Calculated properties

Re2GdBa3O9 in P63/mmc by HSE06 -> calculated least direct gap 0.63 eV
AuCu3-type YTl3 in Pm-3m by r²SCAN -> elastic constant (C11) 71.5 GPa, elastic constant (C12) 46.0 GPa, elastic constant (C44) 20.8 GPa
Hg2KFr3F9 in P-3m1 by r²SCAN -> magnetisation 0.038 T, spin polarisation at Fermi level -100 %
Al2CO in P-4m2 by mBEEF -> calculated smallest direct gap 1.960 eV
HfOs on ZnO(000-1) by r²SCAN -> interface energy -0.70 J/m²
(110) AlRu2Nb surface in P4/mmm, 6.5 Å thin film by r²SCAN -> surface energy 2.49 J/m²
Y4SiI5 in C2/m by r2SCAN+rVV10 -> width of hyperbolic range 0.85 eV, mean interband ε2 from 800 to 2500 nm 2.6
Nb2CTeS in P3m1 by PBEsol + spin-orbit coupling -> electron phonon coupling lambda 0.21, three lowest branches share of lambda 18 %, superconducting temperature 0.00 K, superconducting temperature anisotropic 0.00 K, Sommerfeld coefficient with phonon enhancement 2.4 mJ/(K² mol of formula units), states of both spins at Fermi level 0.16 per eV per atom
MoRh2 in Pnma, (100) surface, 9.4 Å film by PBEsol -> density of states within about 0.2 eV of the Fermi level 1.015 states/eV per atom
4H-SnS2 in P63mc by sX-LDA -> volume 22.4 Å³ per atom
Fe2GdBaO5 in Pmma by r2SCAN+U -> nearest neighbours (Fe–O) 1.89 Å, nearest neighbours (Gd–O) 2.42 Å, nearest neighbours (Ba–O) 2.80 Å
TiLa2MgO6 in C2/m by HSE06 -> volume 12.1 Å³ per atom [experiment: TiLa2MgO6 (P21/c): volume 12.10 Å³/atom (diffraction)]
Fe2Ba4S4I5 in I4/m by r²SCAN -> calculated least direct gap 1.39 eV, calculated band gap with spin-orbit coupling 1.33 eV
Ag2AuAlF6 in C2/m, electrons by HSE06 + spin-orbit coupling -> Seebeck coefficient at 900 K (doping 1e+18 per cm³) -720 μV/K, Seebeck coefficient at 900 K (doping 1e+19 per cm³) -522 μV/K, Seebeck coefficient at 900 K (doping 1e+20 per cm³) -326 μV/K, Seebeck coefficient at 900 K (doping 1e+21 per cm³) -142 μV/K
(100) RuCaBN surface in P4/nmm, 7.1 Å thin film by HSEsol -> calculated band gap 0.00 eV
Ca2Sr2Rb3CsAs4 in Fmm2, at 0.5 GPa by PBEsol -> lowest optical phonon at the zone centre (negative if imaginary) 30.91 cm⁻¹
Mg2RuSn in P63/mmc by MS-B86bl -> density of states within about 0.2 eV of the Fermi level 0.595 states/eV per atom
Zn3AuLa4 in P4/mmm by r²SCAN -> plasma frequency 3.84 eV, rms Fermi velocity 4.17 ×10⁵ m/s, resistivity times mean free path 17.3 ×10⁻¹⁶ Ω m², lowest plasma frequency 2.82 eV, highest plasma frequency 4.26 eV, resistivity times mean free path along best axis 14.5 ×10⁻¹⁶ Ω m²
rhombohedral silver fulminate (AgNCO) by r²SCAN (remark: without LO-TO splitting) -> highest zone-center phonon frequency 2176 cm⁻¹
Al4La in I4/mmm by r²SCAN -> elastic constant (C11) 95.2 GPa, elastic constant (C12) 54.9 GPa, elastic constant (C13) 62.2 GPa, elastic constant (C33) 112 GPa, elastic constant (C44) 33.7 GPa, elastic constant (C66) 43.2 GPa
Pnma ZrGe(110) on F-43m CdTe(110) by r2SCAN+rVV10 -> shortest distance across 2.70 Å, interface dipole -0.561 eV
Au3Pt2Mg4 in C2/m by r²SCAN -> electrons per atom (filled shells, Pt 5d) 9.4, band centre from the Fermi level (filled shells, Pt 5d) -3.10 eV, electrons per atom (filled shells, Au 5d) 9.8, band centre from the Fermi level (filled shells, Au 5d) -5.02 eV
LiBS2O8 in Pc by HSE06 -> calculated least direct gap 8.54 eV, calculated band gap with spin-orbit coupling 8.53 eV
Pb2Cs3F7 in I4/mmm by r²SCAN -> electrons per atom (filled shells, Cs 5p) 5.9, band centre from the valence band top (filled shells, Cs 5p) -7.88 eV, electrons per atom (filled shells, Pb 6s) 1.9, band centre from the valence band top (filled shells, Pb 6s) -5.59 eV, electrons per atom (filled shells, Pb 6p) 0.7, band centre from the valence band top (filled shells, Pb 6p) -4.58 eV